[r2SCAN] Nd₃Sb₅O₁₂ (#217): largest longitudinal e = 0.30 C/m², largest longitudinal d = 3.9 pC/N, largest shear d = 6.7 pC/N, size of hydrostatic d = 0.0 pC/N, largest longitudinal g = 22.1 mV m/N, largest thickness coupling k2 = 0.5 %
[r2SCAN] FeCuAl (P4/nmm): volume = 12.3 Å³ per atom
[r2SCAN+U shifted to the HSE06 gap] usovite-type Ba₂CaCuCr₂F₁₄: refractive index at long wavelengths = 1.52, electronic permittivity = 2.33, refractive index at 589 nm = 1.53, birefringence at long wavelengths = 0.008, birefringence at 589 nm = 0.008, Abbe number = 79
[r2SCAN] Ca₈Ag₂Sn (#12): electrons per atom (filled shells, Ag 4d) = 9.9, band centre from the Fermi level (filled shells, Ag 4d) = -5.17 eV, electrons per atom (filled shells, Sn 5s) = 1.8, band centre from the Fermi level (filled shells, Sn 5s) = -7.10 eV, electrons per atom (filled shells, Sn 5p) = 4.4, band centre from the Fermi level (filled shells, Sn 5p) = -1.76 eV
[r2SCAN with HSE06 band edges] 3C-AlN, N-on-Al antisite defect (N_Al): emission width at 300 K (hole capture at charge 0) = 0.66 eV
[HSE06 with spin–orbit coupling] Nb₃TeI₇ (#156): undoped conductivity over relaxation time (a, 600 K) = 9.6e-05 ×10¹⁸ per Ω m s, undoped conductivity over relaxation time (a, 900 K) = 0.0050 ×10¹⁸ per Ω m s, undoped conductivity over relaxation time (c, 600 K) = 0.00021 ×10¹⁸ per Ω m s, undoped conductivity over relaxation time (c, 900 K) = 0.013 ×10¹⁸ per Ω m s
[r2SCAN] Li₂Mg₃SnP₄ (#164): calculated band gap = 0.48 eV
[r2SCAN+rVV10] MoB₂(011̄2) (R3̄m)/InN(0001)B (P6₃mc), lattice match 3: shortest distance across = 1.44 Å, interface dipole = -1.02 eV
[HSE06 with spin–orbit coupling] interface of GaSb with Hg₀.₀₆₂₅Zn₀.₁₂₅Cd₀.₈₁₂₅Se on a (110) GaSb substrate: hole barrier from the first layer into the second = 1.39 eV, calculated first layer's gap = 0.593 eV, calculated second layer's gap = 1.28 eV
[r2SCAN+rVV10] SrS(100) (Fm3̄m)/KSmS₂(101̄4) (R3̄m): work of separation = 1.06 J/m², shortest distance across = 2.87 Å, interface dipole = -0.359 eV
[r2SCAN+U] Fe3(PO4)2·4H2O (P21/c): magnetic moment = 0.00 μB per atom
[r2SCAN] Er₂Ni₁₂As₇ (#174) (remark: metallic, and in good metals electrons carry most of the heat): bulk over shear modulus = 3.08, longitudinal sound speed = 5.03 km/s, transverse sound speed = 2.39 km/s, mean sound speed = 2.69 km/s, Debye temperature = 337 K, minimum lattice thermal conductivity = 0.97 W/(m K)
[r2SCAN+rVV10] RbGdSe₂(101̄1) surface (#166), outermost layer half a layer of Rb, subsurface Se: surface energy = 0.62 J/m²
[r2SCAN] BiP2O6 (Cmcm): wavelength (dip in reflectance) = 670 nm, reflectance (dip in reflectance) = 7 %
[r2SCAN] Hf₂Zr₄Ti (#12): shear modulus = 34.7 GPa, Young's modulus = 92.4 GPa, Poisson ratio = 0.33, density = 8.20 g/cm³, hydrostatic bulk modulus = 91.0 GPa, universal anisotropy index = 1.7
[r2SCAN+U] Co3Mn3V2O16 (P1): energy above hull = 97 meV/atom, density = 4.85 g/cm³
[r2SCAN] Nb₄IrRhAl₆ (#164): volume = 15.4 Å³ per atom
[r2SCAN] YNi₂B₂C (#139), neutral vacant C site (Va_C), 30-atom host supercell: density of states within about 0.4 eV of the Fermi level = 0.409 states/eV per atom
[r2SCAN+rVV10 shifted to the HSE06 gap] KBrF (I4/mmm): refractive index at 589 nm (across c) = 1.54, refractive index at 589 nm (along c) = 2.28
[PBEsol] TiNb₂Si₆(001) surface (#21), 6.6 Å thick layer: density of states within about 0.2 eV of the Fermi level = 0.925 states/eV per atom
[r2SCAN shifted to the HSE06 gap] Rb2AgAlH6 (I4/mmm): refractive index at long wavelengths = 2.01, electronic permittivity = 4.04, refractive index at 589 nm = 2.12, birefringence at long wavelengths = 0.004, birefringence at 589 nm = 0.009, onset of direct absorption at 1 per μm = 3.10 eV
[LDA] zinc blende AlAs (#216), at 6 GPa (remark: doubtful): mean linear thermal expansion coefficient at 300 K = 1.244 10⁻⁶/K; vs measured: AlAs (F-43m) at ambient pressure: linear thermal expansion coefficient 4.28 10⁻⁶/K (300 K, handbook value)
[r2SCAN] Au₂CaSnSe₂Te₂ (#5): hole mass (harmonic mean over directions) = 0.831 m_e
[r2SCAN] Ba₃Sr(C₂O₄)₄ (#1): electron density of states mass = 8.8 m_e, effective density of conduction states at 300 K = 6.6e+20 per cm³, distance to the next conduction band = 0.00 eV, hole mass = 7.9 m_e, hole density of states mass = 10 m_e, effective density of valence states at 300 K = 8.1e+20 per cm³